Measured properties

When Fe2Te2H6SO13 (Pna21, 96 atoms per cell, diffraction) is measured, the conventional cell volume is 1089 Å³, or 11.35 Å³ per atom.
When AgCrS2 (rhombohedral, R3m, hexagonal axes, 12 atoms per cell) is measured, the conventional cell volume is 217.3 Å³, or 18.11 Å³ per atom.
Researchers measured Ba3InRu2O9 (P63/mmc, 30 atoms per cell, diffraction) and found that its conventional cell volume is 423.4 Å³, or 14.11 Å³ per atom.
When Tb2RuMg2 (I4/mmm, Z = 2, Guinier powder X-ray diffraction) is measured, the conventional cell volume is 239.5 Å³, or 23.95 Å³ per atom.
Researchers measured Pr2CBr (P63/mmc, 8 atoms per cell, single crystal, 293 K, single-crystal X-ray diffraction) and found that its conventional cell volume is 185.5 Å³, or 23.19 Å³ per atom.
When BaGaBO3F2 (P63/m, Z = 2, diffraction) is measured, the conventional cell volume is 200.6 Å³, or 12.54 Å³ per atom.
When EuIr3Ge7 (R-3c, hexagonal axes, 66 atoms per cell, X-ray powder diffraction) is measured, the conventional cell volume is 1117 Å³, or 16.93 Å³ per atom.
When ZrP2 (Pnma, 12 atoms per cell, diffraction) is measured, the conventional cell volume is 200.3 Å³, or 16.69 Å³ per atom.
When Ag3AsS3 (R3c, hexagonal axes, Z = 6, diffraction) is measured, the conventional cell volume is 881.1 Å³, or 20.98 Å³ per atom.